Q: What does r2SCAN meta-GGA give for the Pr-Tl compound Pr2Tl in Pmmn, No. 59?
A: The states at the Fermi level per eV per atom of its element (Pr 5d) is 0.64, the states at the Fermi level per eV per atom of its element (Tl 6s) is 0.012 and the states at the Fermi level per eV per atom of its element (Tl 6p) is 0.37.

Task: estimate the r2SCAN meta-GGA result for the Zr-Pd-Ga compound Zr2Pd2Ga3 in C2/m, No. 12.
Answer: quadrupole coupling size (Pd) 89.2 MHz and highest NQR line (Pd) 26.1 MHz

Task: estimate the MACE-MPA-0 (machine-learned potential) result for the Pt-Cu-Al compound Pt2CuAl in P4/mmm, No. 123.
Answer: formation energy -0.7 eV/atom

Task: estimate the r2SCAN+rVV10 result for Ti2N (110) with a Ce (001) overlayer.
Answer: work of separation 2.93 J/m², work of adhesion (at most twice the metal's surface energy) 2.92 J/m², contact angle 0 degrees and spacing 1.73 Å

Q: What does r2SCAN+rVV10 with HSE06 band edges give for an interstitial H atom in In4AsP3 in Amm2, No. 38 (in the growth that favours it most) (remark: further charges may be stable)?
A: The formation energy with Fermi level in mid gap is 1.52 eV.

Q: What does r2SCAN meta-GGA give for Ti4TaCo in Cmmm?
A: The interband ε2 (0.5 eV) is 83, the interband ε2 (0.75 eV) is 51, the interband ε2 (1 eV) is 35, the interband ε2 (1.25 eV) is 27, the interband ε2 (1.5 eV) is 26 and the interband ε2 (2 eV) is 24.

Q: What does r2SCAN meta-GGA give for K3CmF8 in I4/mmm, No. 139?
A: The site moments (Cm) is 5.05 μB.

Q: What does PET-MAD-S 1.6 (machine-learned potential) give for the Sc-Hf-Zr-Al compound Sc2HfZr3Al6 in Imm2, No. 44 (Imm2 order with 67% unlike pairs)?
A: The volume is 19 Å³/atom.

Q: What does r2SCAN meta-GGA give for potassium calcium mercury fluoride (K2CaHgF6) in R3, No. 146?
A: The electron self-trapping energy is 1.35 eV, the depth of the self-trapped electron's level is 3.35 eV and the self-trapping energy of an electron on a metal or metalloid is 1.35 eV.

Task: estimate the r2SCAN meta-GGA result for YMn2Ga5 in I4/mmm.
Answer: field gradient Vzz (Y) 2.58 ×10²¹ V/m², field gradient's asymmetry (Y) 0.00, field gradient Vzz (Mn) 2.68 ×10²¹ V/m², field gradient's asymmetry (Mn) 0.00, quadrupole coupling size (Mn) 21.4 MHz and highest NQR line (Mn) 6.42 MHz

Task: estimate the r2SCAN meta-GGA result for La6FeAl2 in P-62m.
Answer: largest spin moment within a sphere 2.67 μB

Task: estimate the r2SCAN meta-GGA result for AgZrSnS4 in Imma.
Answer: resistivity times mean free path along worst axis 47.6 ×10⁻¹⁶ Ω m²

Task: estimate the PET-MAD-S 1.6 (machine-learned potential) result for Ga2GeS in I-42d, No. 122.
Answer: volume 22 Å³/atom

Task: estimate the HSE06+BSE result for LiIO3 in P63 (-0.8% biaxial strain in the (0001) plane).
Answer: binding energy of the lowest direct exciton 1.060 eV, energy of the lowest bright exciton 4.192 eV and refractive index at 589 nm with excitons 2.101
Measurements on unstrained LiIO3 (hexagonal, P63) find a refractive index of 1.883 (at 633 nm).

Q: What does r2SCAN+rVV10 give for Zr5S2Se6Te2 in P3m1, No. 156?
A: The lowest optical phonon at the zone centre (negative if imaginary) is 13.86 cm⁻¹.

Q: What does LAK give for Mg2Sr4Sb3As in Cm, No. 8 (remark: doubtful: it includes the strain energy of another functional's geometry)?
A: The formation energy is -1.0 eV/atom.

Q: What does HSE06 hybrid DFT give for RbLi2SbS4 in I-42m?
A: The theoretical least direct gap is 3.29 eV, the theoretical band gap with spin-orbit coupling is 3.29 eV and the theoretical least direct gap with spin-orbit coupling is 3.29 eV.

Task: estimate the r2SCAN shifted to the HSE06 gap result for otavite (CdCO3) in R-3c, No. 167.
Answer: refractive index at long wavelengths 1.74, electronic permittivity 3.04, refractive index at 589 nm 1.76, birefringence at long wavelengths 0.192, birefringence at 589 nm 0.204 and Abbe number 53
Experiment gives it a refractive index of 1.83 (at 589 nm, in the basal plane, tabulated mineral optical data).

Task: estimate the r2SCAN meta-GGA result for hafnium zirconium phosphide (HfZr2P) in Cmcm, No. 63.
Answer: states at the Fermi level 0.86 per eV per atom

Q: What does optPBE-vdW give for molybdenum selenide (MoSe2) in C2/m, No. 12 (at 2 GPa)?
A: The volume is 21 Å³/atom.

Q: What does r2SCAN meta-GGA give for barium palladium plutonium sulfide (BaPdPu2S4) in Cmcm, No. 63?
A: The mean Bader basin volume (Ba) is 26.2 Å³, the mean Bader basin volume (Pd) is 19.6 Å³, the mean Bader basin volume (Pu) is 20.4 Å³ and the mean Bader basin volume (S) is 26.8 Å³.

Task: estimate the r2SCAN meta-GGA result for vanadium aluminum carbide (V3Al2C) in P4_132, No. 213.
Answer: field gradient Vzz (V) -7.40 ×10²¹ V/m², field gradient's asymmetry (V) 0.99, quadrupole coupling size (V) 9.31 MHz, highest NQR line (V) 1.78 MHz, field gradient Vzz (Al) -0.75 ×10²¹ V/m² and field gradient's asymmetry (Al) 0.00

Q: What does r2SCAN meta-GGA give for the Ba-Sr-Al-Sn compound Ba4SrAl5Sn in P-6m2, No. 187?
A: The reflectance (450 nm) is 47 %, the reflectance (550 nm) is 51 %, the reflectance (633 nm) is 52 % and the reflectance (650 nm) is 53 %.

Task: estimate the RPA@PBEsol result for the Mn-Rh compound MnRh in Pmma, No. 51 (remark: not the ground state; doubtful: it includes the strain energy of another functional's geometry).
Answer: formation energy -0.1 eV/atom